DFT results

| compound | symmetry | system | method | remark | volume [Å³ per atom] | measured |
|---|---|---|---|---|---|---|
| Sn2PtS3Se3 | Cm | -1% biaxial strain in the (001) plane | LDA | doubtful: it relaxed to a cell whose proportions differ from the given one's by over 8% | 21 | - |
| In$_{2}$O$_{3}$ | Pmma, No. 51 | - | MACE-MPA-0 (machine-learned potential) | - | 14 | In2O3 (R-3c): volume = 12.61 Å³/atom (diffraction) |
| LaRhC$_{2}$ | P4$_{1}$, No. 76 | - | r²SCAN | - | 15 | - |
| RbAgPuBr$_{6}$ | P$\bar{3}$1c, No. 163 | - | r²SCAN+rVV10 | - | 37 | - |
| C$_{14}$H$_{13}$BrO$_{3}$ | P$\bar{1}$, No. 2 | - | r²SCAN+rVV10 | - | 10 | - |
| Pd$_{3}$AgBi | P2$_{1}$/m, No. 11 | - | r²SCAN+rVV10 | - | 17 | - |
| Na$_{3}$AsS$_{4}$ | I$\bar{4}$3m, No. 217 | - | r²SCAN+rVV10 | - | 21 | - |
| Pd4Cu2Ag | R-3m | - | r²SCAN | - | 14 | - |
| MgSc$_{2}$O$_{4}$ | Cmce, No. 64 | - | MS1 | - | 12 | - |
| C$_{8}$H$_{10}$N$_{4}$O$_{2}$ | P$\bar{1}$, No. 2 | - | r²SCAN+rVV10 | - | 9 | volume = 9.68 Å³/atom (diffraction) |
| TiFe$_{2}$Co | F$\bar{4}$3m, No. 216 | - | r²SCAN | - | 12 | - |
| CoAg | P21/m | - | EAM (force field) | doubtful | 14 | - |
| Fe2Al3Ga | C2 | -0.5% biaxial strain in the (001) plane | PBEsol | - | 12 | - |
| Na$_{2}$PbThSe$_{4}$ | P2/m, No. 10 | - | r²SCAN+rVV10 | - | 27 | - |
| ε-Fe2N-type W$_{2}$C | - | uniaxially strained by +1.6% along [0001] | PET-OMat-S (machine-learned potential) | - | 13 | - |
| Ti(PO4)F | C2/c | - | r²SCAN | - | 12 | - |
| Ta$_{3}$Sc$_{2}$S$_{6}$ | R32, No. 155 | - | HSE06 | - | 17 | - |
| Cd3ZnS3Te | Pm | -0.5% biaxial strain in the (010) plane | MACE-MPA-0+D3(BJ) (machine-learned potential) | - | 26 | - |
| NiSe | R$\bar{3}$m, No. 166 | - | BEEF-vdW | - | 19 | NiSe (P63/mmc): volume = 15.51 Å³/atom (diffraction) |
| zinc-blende BeSe | F$\bar{4}$3m, No. 216 | - | HSE06 | - | 17 | - |
| Cs$_{4}$Te$_{3}$Se | Pm, No. 6 | - | PET-OMat-S (machine-learned potential) | - | 47 | - |
| SrAu$_{2}$In$_{4}$ | Cmmm, No. 65 | - | r²SCAN | - | 25 | - |
| HfPd$_{14}$In | P4/mmm, No. 123 | - | r²SCAN | - | 15 | - |
| MgSnPbTe3 | Imm2 | - | SCAN+rVV10 | - | 31 | - |